BaAg2SbAs [No. 129]
functional: r2SCAN+rVV10
R(450 nm): 39 %
R(550 nm): 31 %
R(633 nm): 26 %
R(650 nm): 27 %

CdP2 [I4122], at 300 K
functional: r2SCAN meta-GGA
lattice thermal conductivity κL: 5.2 W/mK
kL (no isotope scattering): 5.3 W/mK
κL at 100 nm grain size: 2.7 W/mK
thermal diffusivity of the lattice: 3.2 mm²/s
ρc_v: 1.63 MJ/(m³ K)
heat-capacity-weighted anharmonic linewidth-to-frequency ratio in percent: 1.6
measured: CdP2 (P43212): thermal conductivity = 15 W/(m K) (single crystal, 300 K)

CH5N5O6PbS [No. 2]
functional: r2SCAN+rVV10
O 2p orbital occupancy per atom: 4.5
O 2p-band center vs. VBM (occupied states): -3.96 eV

CsIBr6 [No. 12]
functional: r2SCAN+rVV10
effective mass of holes at 22° to the ab-plane normal: 0.40 m_0
hole effective mass along [010]: 0.62 m_0
mh* at 8° from [10−1]: 4.7 m_0

CeNiC2 [Amm2]
functional: r2SCAN0
Ce spin magnetic moment ms: 0.98 μB
measured: ordered moment = 0.25 μB (orthorhombic CeNiC2 type, for Ce, neutron diffraction)

AcRh(AsO4)2 [No. 12]
functional: r2SCAN meta-GGA
hole effective mass along [010]: 2.2 m_0
effective mass of holes in the a direction: 2.6 m_0

ScNiRhPt [Pmmm]
functional: r2SCAN meta-GGA
modulus of elasticity in shear: 88.5 GPa
modulus of elasticity: 230 GPa
negative ratio of transverse to axial strain: 0.30
mass per unit volume: 11.5 g/cm^3
bulk modulus (K): 189 GPa
universal anisotropy index A^U: 0.60

MgGa4 [I4/mmm]
functional: r2SCAN meta-GGA
spectral width of the hyperbolic regime: 0.00 eV
mean interband ε″ (800–2500 nm): 40

Cs2GeCl6 [No. 225], point defect As(Ge)
functional: r2SCAN+rVV10 with HSE06 band edges
ZPL (e⁻ capture at q = +1): 2.20 eV
reorganisation energy λ for electron capture by a centre of charge +1: 0.81 eV
average phonon energy for electron capture in charge state +1: 36 meV
Huang–Rhys factor S (lower bound, electron capture, q = +1): 22.3
classical CC-diagram barrier to nonradiative electron trapping by a defect of charge +1: 0.59 eV
vertical emission energy for radiative electron capture by the +1 state: 1.39 eV

MgGa2VO6 [P1]
functional: r2SCAN+U
elastic stiffness C44: 86.2 GPa
elastic stiffness C55: 77.5 GPa
elastic stiffness C66: 105 GPa
elastic stiffness C14: -8.9 GPa
elastic stiffness C15: 4.1 GPa
elastic stiffness C16: 5.3 GPa

Na2Ag2NpSe4 [No. 12]
functional: HSE06 hybrid DFT
calculated electronic band gap: 1.41 eV

CaPd3O4 [No. 223]
functional: r2SCAN meta-GGA
interband contribution to ε2 at 3 eV: 9.1
interband contribution to ε2 at 5 eV: 3.5